Simulation summary

Na2TiAlTe4 in P-3m1, 1 + 1 superlattice by DFT (r2SCAN) → V/N 27 Å^3/atom
ordered Ga0.75Al0.25N in P-43m, +2.4% biaxial strain in the (001) plane, other dimensions held by DFT (r2SCAN) → theoretical band-gap energy 2.4 eV [measured: Ga0.75Al0.25N (alloy, amorphous): optical gap 4.1 eV (film, from transmission cutoff near 300 nm, UV-visible transmission)]
Y2Rh6P in Fm-3m by DFT (r2SCAN) → Y 4d contribution to N(E_F) in states per eV per Y atom 0.18, Rh 4d contribution to N(E_F) in states per eV per Rh atom 1.14, P 3p contribution to N(E_F) in states per eV per P atom 0.14
W2Ni3Si in P6_3/mmc by DFT (r2SCAN) → bulk modulus B 288 GPa
AuSbI4 in C2/c by r2SCAN+rVV10 → E_hull 81 meV atom⁻¹, crystal binding energy relative to isolated atoms 2.25 eV/atom, ρ 5.03 g cm⁻³, formation energy with SOC -0.150 eV/atom
Rb2MnO3 in Cmcm by r2SCAN+U → E_hull 39 meV atom⁻¹, ρ 4.52 g cm⁻³
In2Se2S in I41md by r2SCAN+rVV10 → principal component of the electric field gradient at the indium site -10.7 ×10²¹ V/m², η_Q(In) 0.43, magnitude of the In quadrupole coupling constant 200 MHz, highest nuclear quadrupole resonance frequency of indium 32.8 MHz, principal component of the electric field gradient at the selenium site -9.24 ×10²¹ V/m², η_Q(Se) 0.29
RuB in P-6m2 by SG4 → softest optical mode frequency at q = 0 (negative if unstable) 560.9 cm⁻¹
SrNb4O6 in P4/mmm by DFT (r2SCAN) → elastic shear modulus 119 GPa, modulus of elasticity in tension 300 GPa, Poisson's ratio (μ) 0.26, ρ 6.52 g cm⁻³, inverse volume compressibility 206 GPa, elastic anisotropy index Aᵁ 0.46
TaS2Br2 in P-1 by r2SCAN+rVV10 shifted to the HSE06 gap → long-wavelength limit of the optical refractive index n_∞ 2.40, ε_inf 5.78, index of refraction at 589 nm 2.54, birefringence Δn at long wavelengths 0.175, double refraction for 589 nm light 0.234, lowest photon energy with direct absorption coefficient α_dir ≥ 1 μm⁻¹ 2.62 eV
PdCu6Au5 in P4/mmm, (110) slab by DFT (r2SCAN) → surface energy per unit area 1.3 J m⁻²
K3AcU2Te6 in C2/m by r2SCAN+rVV10 shifted to the HSE06 gap → long-wavelength limit of the optical refractive index n_∞ 2.48, ε_inf 6.16, index of refraction at 589 nm 2.30, birefringence Δn at long wavelengths 0.258, double refraction for 589 nm light 0.023, lowest photon energy with direct absorption coefficient α_dir ≥ 1 μm⁻¹ 1.29 eV
KSb in P2_1/c by rev-vdW-DF2 → lattice parameter along the a axis 7.168 angstrom, lattice parameter b 6.966 angstrom, cell parameter along the c axis 13.371 angstrom, lattice parameter β 115.14 ° [measured: a = 7.156, b = 6.917, c = 13.355 Å (diffraction, on the paper's own axes)]
Sc3RuSi3 in Pnma, (100) slab, terminated by Sc over RuSi by DFT (r2SCAN) → direction-averaged surface stress (tensile positive) 1.4 N/m
InMo3Se3 in P63/m by DFT (r2SCAN) → imaginary part of the interband dielectric function at 3 eV 16, imaginary part of the interband dielectric function at 5 eV 15
amorphous Hf41Ti35Y24 oxide by DFT (r2SCAN) (remark: a learned potential made the glass) → static dielectric constant ε_0 22.677